Calculated properties

PBEsol run on zinc-blende AlP finished: length of lattice vector a = 5.471 Å, crystallographic density D_x = 2.351 g cm⁻³, nearest-neighbor distance averaged over all atoms = 2.369 Å, shortest Al–X distance (X in the first shell) = 2.369 Å, d_max from Al to its first coordination shell = 2.369 Å; vs experiment: a = 5.46 Å (300 K), density 2.4 g/cm³ (cubic, 300 K)
PBEsol run on half-Heusler LiZnAs, pressure: 12 GPa finished: length of lattice vector a = 5.613 Å, crystallographic density D_x = 5.531 g cm⁻³, nearest-neighbor distance averaged over all atoms = 2.430 Å, shortest Zn–X distance (X in the first shell) = 2.430 Å, d_max from Zn to its first coordination shell = 2.430 Å, ΔV/V = -13.36 %; vs experiment: LiZnAs (antifluorite type, F-43m) at ambient pressure: a = 5.92 Å; LiZnAs (zincblende, F-43m) at ambient pressure: density 4.58 g/cm³
PBEsol run on wurtzite AlN (P6_3mc), -1.2% [1-100] uniaxial strain finished: length of lattice vector a = 3.090 Å, unit-cell edge length c = 5.000 Å, crystallographic density D_x = 3.267 g cm⁻³, nearest-neighbor distance averaged over all atoms = 1.885 Å, shortest Al–X distance (X in the first shell) = 1.885 Å, d_max from Al to its first coordination shell = 1.903 Å; vs experiment: unstrained AlN (2H, P63mc): density 3.26 g/cm³; unstrained AlN (wurtzite, P63mc): a = 3.112, c = 4.981 Å
PBEsol run on w-BN (P63mc), at 4 GPa finished: length of lattice vector a = 2.534 Å, unit-cell edge length c = 4.191 Å, crystallographic density D_x = 3.537 g cm⁻³, nearest-neighbor distance averaged over all atoms = 1.555 Å, shortest N–X distance (X in the first shell) = 1.555 Å, d_max from N to its first coordination shell = 1.569 Å; vs experiment: BN (wurtzite, P63mc) at ambient pressure: a = 2.55 Å (300 K), density 3.49 g/cm³ (calculated from X-ray data)
rev-vdW-DF2 run on PbSnCSe (P3m1) finished: length of lattice vector a = 3.703 Å, unit-cell edge length c = 8.477 Å, crystallographic density D_x = 6.876 g cm⁻³, nearest-neighbor distance averaged over all atoms = 2.478 Å
PBEsol run on AuAg2In (P3m1) finished: length of lattice vector a = 2.993 Å, unit-cell edge length c = 9.341 Å, crystallographic density D_x = 12.08 g cm⁻³, nearest-neighbor distance averaged over all atoms = 2.879 Å
r2SCAN run on A15 Nb3Pt (Pm-3n), -1.5% biaxial strain in the (111) plane finished: length of lattice vector a = 5.147 Å, crystallographic density D_x = 11.55 g cm⁻³, nearest-neighbor distance averaged over all atoms = 2.645 Å, shortest Pt–X distance (X in the first shell) = 2.859 Å, d_max from Pt to its first coordination shell = 2.895 Å, out-of-plane strain normal to (111) = 1.737 %; vs experiment: unstrained Nb3Pt (Pm-3n): density 11.5 g/cm³; unstrained Nb3Pt (W3O type (cP8), Pm-3n): a = 5.154 Å (polycrystal, X-ray diffraction)
PBE+D3(BJ) run on 2H-WSe2 (P6_3/mmc), substitutional As impurity at the Se site (As_Se), -0.5% biaxial strain in the (0001) plane, 1/16 doping finished: length of lattice vector a = 3.264 Å, unit-cell edge length c = 12.67 Å, average bond length at the dopant site (3 nearest neighbors) = 2.534 Å, change in cell volume per atom = -1.121 %
PBEsol run on BaNi2As2 (C2/m) finished: length of lattice vector a = 12.10 Å, unit-cell parameter b = 4.113 Å, unit-cell edge length c = 4.143 Å, crystallographic density D_x = 6.906 g cm⁻³, nearest-neighbor distance averaged over all atoms = 2.528 Å, conventional unit cell angle β = 109.3 °
PBE run on MgZnGeO4 (I2_12_12_1) finished: length of lattice vector a = 6.782 Å, unit-cell parameter b = 7.136 Å, unit-cell edge length c = 7.271 Å, crystallographic density D_x = 4.272 g cm⁻³, nearest-neighbor distance averaged over all atoms = 1.841 Å, shortest Mg–X distance (X in the first shell) = 1.982 Å
r2SCAN run on Ga2SeS, sheet finished: length of lattice vector a = 3.688 Å, unit-cell parameter b = 6.382 Å, nearest-neighbor distance averaged over all atoms = 2.371 Å, separation of the outermost nuclei along the surface normal = 4.820 Å, average distance from Se to its 3 nearest neighbors = 2.453 Å
PBE run on NbWSi4 (C2/m) finished: length of lattice vector a = 8.667 Å, unit-cell parameter b = 3.257 Å, unit-cell edge length c = 6.515 Å, conventional unit cell angle β = 112.0 °
PBEsol run on A-type La2O3, -2.4% [0001] uniaxial strain finished: length of lattice vector a = 3.934 Å, unit-cell edge length c = 5.900 Å, crystallographic density D_x = 6.841 g cm⁻³, nearest-neighbor distance averaged over all atoms = 2.424 Å, shortest O–X distance (X in the first shell) = 2.359 Å, d_max from O to its first coordination shell = 2.687 Å; vs experiment: unstrained La2O3 (P-3m1): a = 3.938 Å, density 6.51 g/cm³ (approximate)
PBEsol run on rock-salt InN (Fm-3m) finished: length of lattice vector a = 4.650 Å, crystallographic density D_x = 8.511 g cm⁻³, nearest-neighbor distance averaged over all atoms = 2.325 Å, average distance from In to its 6 nearest neighbors = 2.325 Å; vs experiment: InN (hexagonal, P63mc): density 6.88 g/cm³ (298 K)
r2SCAN run on In3P2As (P-3m1) finished: length of lattice vector a = 3.921 Å, unit-cell edge length c = 9.686 Å
PBEsol run on B1 LiF, pressure: 4.5 GPa finished: length of lattice vector a = 3.942 Å, crystallographic density D_x = 2.812 g cm⁻³, nearest-neighbor distance averaged over all atoms = 1.971 Å, shortest F–X distance (X in the first shell) = 1.971 Å, d_max from F to its first coordination shell = 1.971 Å, ΔV/V = -5.272 %; vs experiment: LiF (rock-salt, Fm-3m) at ambient pressure: density 2.6 g/cm³; LiF (sodium chloride structure, Fm-3m) at ambient pressure: a = 4.02 Å (298 K)
PBEsol run on LiBGeO4 (I-4), under biaxial strain of +1.6% in the (001) plane finished: length of lattice vector a = 4.585 Å, unit-cell edge length c = 6.791 Å, crystallographic density D_x = 3.592 g cm⁻³, nearest-neighbor distance averaged over all atoms = 1.597 Å, shortest B–X distance (X in the first shell) = 1.479 Å, d_max from B to its first coordination shell = 1.479 Å; vs experiment: unstrained LiBGeO4 (I-4): a = 4.502, c = 6.901 Å (diffraction)
r2SCAN run on Nb3In (Pm-3n) finished: length of lattice vector a = 5.309 Å, crystallographic density D_x = 8.732 g cm⁻³, nearest-neighbor distance averaged over all atoms = 2.733 Å; vs experiment: a = 5.303 Å (A15, high-pressure phase)
PBEsol run on cristobalite-type BPO4 finished: length of lattice vector a = 4.385 Å, unit-cell edge length c = 6.674 Å, crystallographic density D_x = 2.738 g cm⁻³, nearest-neighbor distance averaged over all atoms = 1.478 Å, shortest P–X distance (X in the first shell) = 1.538 Å, d_max from P to its first coordination shell = 1.538 Å; vs experiment: a = 4.34, c = 6.65 Å (tetragonal, grown by chemical transport), density 2.76 g/cm³ (high-cristobalite type, flotation)
PBEsol run on ScNi (Pm-3m) finished: length of lattice vector a = 3.124 Å, crystallographic density D_x = 5.644 g cm⁻³, nearest-neighbor distance averaged over all atoms = 2.706 Å, shortest Ni–X distance (X in the first shell) = 2.706 Å, d_max from Ni to its first coordination shell = 2.706 Å; vs experiment: a = 3.171 Å (CsCl type)
PBEsol run on O3-NaScO2, pressure: 2 GPa finished: length of lattice vector a = 3.128 Å, unit-cell edge length c = 16.05 Å, crystallographic density D_x = 3.661 g cm⁻³, nearest-neighbor distance averaged over all atoms = 2.184 Å, shortest Na–X distance (X in the first shell) = 2.398 Å, d_max from Na to its first coordination shell = 2.398 Å; vs experiment: NaScO2 (R-3m) at ambient pressure: a = 3.166, c = 16.27 Å (diffraction)
PBEsol run on α-Ti (P6_3/mmc) finished: length of lattice vector a = 2.897 Å, unit-cell edge length c = 4.577 Å, crystallographic density D_x = 4.779 g cm⁻³, nearest-neighbor distance averaged over all atoms = 2.835 Å; vs experiment: a = 2.951 Å (alpha, hcp, powder, XRD), density 4.54 g/cm³ (α (hcp), 293 K)
PBEsol run on TiTaW2 (P4mm) finished: length of lattice vector a = 3.159 Å, unit-cell edge length c = 6.472 Å, crystallographic density D_x = 15.33 g cm⁻³, nearest-neighbor distance averaged over all atoms = 2.732 Å
PBEsol run on Cd2STe (P-4m2) finished: length of lattice vector a = 4.370 Å, unit-cell edge length c = 6.140 Å, crystallographic density D_x = 5.446 g cm⁻³, nearest-neighbor distance averaged over all atoms = 2.621 Å, shortest S–X distance (X in the first shell) = 2.568 Å, d_max from S to its first coordination shell = 2.568 Å
PBE+D3(BJ) run on PtPBr (P3m1), substitutional Se impurity at the Br site (Se_Br), 1 of 9 replaced finished: length of lattice vector a = 3.550 Å, unit-cell edge length c = 5.512 Å, average bond length at the dopant site (3 nearest neighbors) = 2.544 Å, change in cell volume per atom = -4.716 %
PBEsol run on Ge2PBr, sheet finished: length of lattice vector a = 3.731 Å, unit-cell parameter b = 4.416 Å, nearest-neighbor distance averaged over all atoms = 2.480 Å, separation of the outermost nuclei along the surface normal = 8.461 Å, shortest Br–X distance (X in the first shell) = 2.659 Å, d_max from Br to its first coordination shell = 2.659 Å
PBEsol run on InSb3Se4Te2, sheet finished: length of lattice vector a = 4.078 Å, unit-cell parameter b = 7.029 Å, nearest-neighbor distance averaged over all atoms = 2.819 Å, separation of the outermost nuclei along the surface normal = 7.058 Å, average distance from Te to its 6 nearest neighbors = 3.110 Å
r2SCAN run on hexagonal La2O2S (P-3m1) finished: length of lattice vector a = 4.054 Å, unit-cell edge length c = 6.955 Å, crystallographic density D_x = 5.734 g cm⁻³, nearest-neighbor distance averaged over all atoms = 2.541 Å, shortest La–X distance (X in the first shell) = 2.415 Å, d_max from La to its first coordination shell = 2.426 Å; vs experiment: a = 4.051, c = 6.943 Å (A-type rare earth oxide), density 5.77 g/cm³
PBEsol run on NaHF2 (R-3m) (remark: doubtful) finished: length of lattice vector a = 3.464 Å; vs experiment: a = 3.468, c = 13.76 Å (CsCl2I type, 298 K)
PBE run on In3GaAl2N6 (P3m1) finished: length of lattice vector a = 3.362 Å, unit-cell edge length c = 16.52 Å
PBEsol run on Fe2SSe (P-6m2), pressure: 6 GPa finished: length of lattice vector a = 3.328 Å, unit-cell edge length c = 5.126 Å, crystallographic density D_x = 7.521 g cm⁻³, nearest-neighbor distance averaged over all atoms = 2.283 Å, shortest S–X distance (X in the first shell) = 2.254 Å, d_max from S to its first coordination shell = 2.254 Å
PBEsol run on alpha-BeO finished: length of lattice vector a = 2.696 Å, unit-cell edge length c = 4.378 Å, crystallographic density D_x = 3.014 g cm⁻³, nearest-neighbor distance averaged over all atoms = 1.646 Å; vs experiment: a = 2.698, c = 4.38 Å (diffraction), density 3.03 g/cm³ (alpha, 300 K)